Calculated properties

1. rhombohedral NaAgBi2S4 (space group #166): r2SCAN crystallographic density Dx 6.10 g cm⁻³, energy above the lowest-energy combination of other phases 6 meV/atom, cohesive energy Ec 3.12 eV per atom
2. tetragonal TiMoAl6 (space group #123), uniaxial strain ∥ [001]: +2%: PBE density of states at the Fermi level 0.361 states/eV per atom, energy relative to the unstrained structure 4.238 meV/atom, tension-positive uniaxial stress 4.439 GPa
3. monoclinic Cs3Sc3Zr2S10 (space group #8): r²SCAN+rVV10 lowest Γ-point optical vibrational wavenumber 41 cm^-1, maximum zone-center phonon frequency with LO-TO splitting 376 cm^-1
4. HgCd3S2Se2 (space group P3m1), +3% biaxial strain in the (0001) plane: PBE energy relative to the unstrained structure 12.59 meV/atom, avg. in-plane stress (+ = tension) 2.344 GPa
5. matlockite-type BaFBr (space group #129): PBEsol crystallographic density Dx 5.298 g cm⁻³, average nearest-neighbor distance 2.893 angstrom, cell parameter a 4.471 angstrom, unit-cell edge length c 7.407 angstrom, average nearest-neighbor distance at the 9-coordinate Br site 3.401 angstrom [lab value: density = 4.96 g/cm³ (291 K), a = 4.503, c = 7.435 Å (PbFCl type)]
6. TlVF4 (space group P4/mbm): r²SCAN+U formation energy from the elements -2.8 eV per atom
7. orthorhombic Eu3Rh8B6 (space group #69): r2SCAN maximum local moment m_max 6.71 Bohr magnetons, magnetization 1.01 T, absolute value of the spin polarization at EF 55 %, energy change from FM to the most stable non-FM ordering 7 meV per magnetic atom
8. wurtzite SiC, (10-10)-plane biaxial strain: -2.25%: PBE energy relative to the unstrained structure 18.88 meV/atom, avg. in-plane stress (+ = tension) -13.06 GPa
9. cubic Rh3Pb7 (space group #229): a learned potential, Reuss's bound at 300 K, on a structure that the potential relaxed and DFT didn't bulk modulus in the Reuss approximation at 300 K computed with a machine-learned force field 85.5 GPa
10. trigonal CaMg2Sb2 (space group #164): r2SCAN average volume per atom 28 A^3/atom [lab value: volume = 28.51 Å³/atom (diffraction)]
11. Ta2NbN3 (space group P-6): PBEsol (remark: doubtful) density of states N(E) averaged over approximately EF ± 0.2 eV 0.105 states/eV per atom
12. monoclinic ordered Zr0.25Ti0.75O2 (space group #8), at 10 gigapascals: HSE06 calculated band gap Eg 4.6 eV
13. cubic K2SiF6, at 9 gigapascals: PBEsol average volume per atom 12 A^3/atom [lab value: K2SiF6 (Fm-3m) at ambient pressure: volume = 14.99 Å³/atom (diffraction)]
14. tetragonal BaIr2Si2 (space group #139): PBE net spin moment 0.0 μB/atom
15. cubic Cs2LiAcBr6 (space group #225): r²SCAN+rVV10 crystallographic density Dx 4.45 g cm⁻³, energy above the lowest-energy combination of other phases 45 meV/atom, cohesive energy Ec 3.70 eV per atom
16. tetragonal ordered AlAs0.5Sb0.5 (space group #115), (001)-plane biaxial strain: -0.75%: PBEsol average volume per atom 26 A^3/atom
17. rhombohedral W4Nb (space group #166): PBEsol intrinsic resistivity at 300 K 4 micro-ohm cm
18. HfNiGe (space group F-43m): PET-OMat-S (machine-learned potential) average volume per atom 17 A^3/atom
19. tetragonal HfTa2O6 (space group #136): r2SCAN crystallographic density Dx 9.74 g cm⁻³, energy above the lowest-energy combination of other phases 103 meV/atom, cohesive energy Ec 7.46 eV per atom
20. monoclinic K3BP2 (space group #15): r2SCAN formation energy from the elements -0.6 eV per atom
21. YbI2 (space group P63mc): HSE06 calculated band gap Eg 3.0 eV
22. tetragonal Mn3RuN (space group #115): PBE crystallographic density Dx 8.26 g cm⁻³, energy above the lowest-energy combination of other phases 23 meV/atom, cohesive energy Ec 4.90 eV per atom, DOS(EF) 0.81 per eV per atom
23. cubic C (space group #227), (001)-plane biaxial strain: +2%: PET-MAD-S 1.6 (machine-learned potential) average lattice thermal conductivity at 300 K 1915 W/mK, κL perpendicular to c at 300 K 1937 W/mK, c-axis κ_lat at 300 K 1872 W/mK, directionally averaged lattice thermal conductivity at 300 K without isotope scattering 2681 W/mK [lab value: unstrained C (Fd-3m): thermal conductivity = 2200 W/(m K) (300 K); unstrained C (diamond, Fd-3m): thermal conductivity = 2000 W/(m K) (293 K), thermal conductivity = 2000 W/(m K)]
24. hcp Re (space group #194), (0001)-plane biaxial strain: -2.4%: PET-MAD-S 1.6 (machine-learned potential) lowest optical-branch frequency at the BZ center (negative for an imaginary mode) 123.4 cm^-1